Simulation summary

Na3AuS2 [R-3c, rhombohedral] / r2SCAN / E above hull 0.0 meV per atom / E_coh per atom 3.16 eV per atom / mass density 3.95 g/cm3 / formation energy per atom including spin-orbit coupling -1.059 eV per atom
LiSO3F [C2/m, monoclinic] / r2SCAN+rVV10 / electron effective mass in a direction tilted 14 degrees from the perpendicular to the ab plane 0.59 m₀ / effective electron mass at 14° to the a direction 0.68 m₀ / electron effective mass along [010] 0.68 m₀
Fe2Al [Cmcm, orthorhombic] / r2SCAN / interband imaginary permittivity ε″ at 0.5 eV 76 / interband imaginary permittivity ε″ at 0.75 eV 50 / interband imaginary permittivity ε″ at 1 eV 32 / interband imaginary permittivity ε″ at 1.25 eV 20 / interband imaginary permittivity ε″ at 1.5 eV 15 / interband imaginary permittivity ε″ at 2 eV 13
Ba4CoTa10O30 [Imm2, orthorhombic] / r2SCAN+U / E above hull 12 meV per atom / mass density 7.96 g/cm3 / formation energy per atom including spin-orbit coupling -3.253 eV per atom
Nb4VS8 [P6_3/mmc, hexagonal] / PBEsol / intrinsic resistivity at 300 K 78.0 μΩ-cm
BaAu4In3 [P4/mmm, tetragonal] / r2SCAN / interband imaginary permittivity ε″ at 0.5 eV 44 / interband imaginary permittivity ε″ at 0.75 eV 54 / interband imaginary permittivity ε″ at 1 eV 49 / interband imaginary permittivity ε″ at 1.25 eV 48 / interband imaginary permittivity ε″ at 1.5 eV 39 / interband imaginary permittivity ε″ at 2 eV 17
vulcanite CuTe [Pmmn, orthorhombic] / LDA / ΔEf -0.04 eV per atom; vs expt.: formation enthalpy -23.19 kJ/mol, or -0.1202 eV/atom (powder, 298 K, high-speed emf)
Pu3SeI7 [P3m1, trigonal] / r2SCAN+rVV10 / magnetisation μ0M 0.38 T
Rb2SnO2S [Cmcm, orthorhombic] / r2SCAN+SOC / energy separation of the spin-split valence bands 0.00 meV / linear-in-k valence-band spin-splitting parameter 0.00 eV Å / SOC-induced conduction-band spin splitting 0.00 meV / coefficient α of the linear-in-k spin splitting in the conduction band 0.00 eV Å
TiRu2Ni [P4/mmm] / MACE-MPA-0 (machine-learned potential) / elastic tensor component C44 126.3 GPa / ν_VRH 0.332 / longitudinal sound speed in the polycrystalline material 5.594 km/s / polycrystalline shear wave velocity 2.803 km/s / Debye temperature ΘD from the average sound velocity 394.1 K
Ca2MgAu3Al4 [P-4m2] / r2SCAN / C_abs/V of a small sphere in water (400–700 nm) 26 μm²/μm³ / C_abs/V of a small sphere in water (700–1350 nm) 5.0 μm²/μm³
Sr2Al(CO3)F5 [P2_1/c, monoclinic] / r2SCAN / cell volume per atom 12.8 Å3/atom; vs expt.: volume 12.85 Å³/atom (diffraction)
FePd4PtP [P4/mmm, tetragonal] / r2SCAN / iron electric field gradient (Vzz) 5.75 ×10²¹ V/m² / asymmetry parameter η of the Fe EFG tensor 0.00 / phosphorus electric field gradient (Vzz) 0.85 ×10²¹ V/m² / asymmetry parameter η of the P EFG tensor 0.00
C10H20O2Si [P-1] / r2SCAN+rVV10 / energy separation between the two highest valence bands 0.00 eV
BrCl [Cmcm, orthorhombic] / r2SCAN+SOC / undoped Seebeck coefficient at 900 K 220 μV K⁻¹
ZrSeTe, bismuth substitutional on selenium in a sheet, 1/12 substitution / r2SCAN+D3(BJ)-ATM (remark: doubtful) / substitutional energy 2.57 eV